DFT results

With HISS, we obtain for YTi2Co2 (space group I4/mmm) a density of states within about 0.2 eV of the Fermi level of 0.589 states/eV per atom. Calculations on Sc3Zr8 (space group C2/m) with DFT-r2SCAN yield a width of hyperbolic range of 0.00 eV and a mean interband ε2 from 800 to 2500 nm of 45. With DFT-r2SCAN, we obtain for CuPdPtSe4 (space group Imma) an electrons per atom (filled shells, Cu 3d) of 9.7, a band centre from the Fermi level (filled shells, Cu 3d) of -2.77 eV, an electrons per atom (filled shells, Pd 4d) of 8.8, a band centre from the Fermi level (filled shells, Pd 4d) of -3.89 eV, an electrons per atom (filled shells, Pt 5d) of 8.5 and a band centre from the Fermi level (filled shells, Pt 5d) of -4.48 eV. With DFT (LDA), we obtain for SnGeSi (space group P3m1) a lowest optical phonon at the zone centre (negative if imaginary) of 35.41 cm⁻¹. When CrB (Cmcm) is measured, the volume is 8.50 Å³/atom (diffraction). With DFT-r2SCAN, we obtain for CrB (chromium monoboride) (space group P6_3/mmc) a volume of 9.1 Å³/atom. Calculations on CsRbLiI3 (space group Cmcm) with r²SCAN+rVV10 yield a theoretical least direct gap of 4.41 eV and a theoretical band gap with spin-orbit coupling of 4.16 eV. Calculations on LaNiCuGa2 (space group P4/nmm) with DFT-r2SCAN yield a nearest neighbours (Ni–Ga) of 2.39 Å, a nearest neighbours (Cu–Ga) of 2.49 Å and a nearest neighbours (La–Ga) of 3.24 Å. With DFT-r2SCAN, we obtain for Sc8FeSn2 (space group Immm) a resistivity times mean free path along worst axis of 34.5 ×10⁻¹⁶ Ω m² and a spin polarisation of current of 13 %.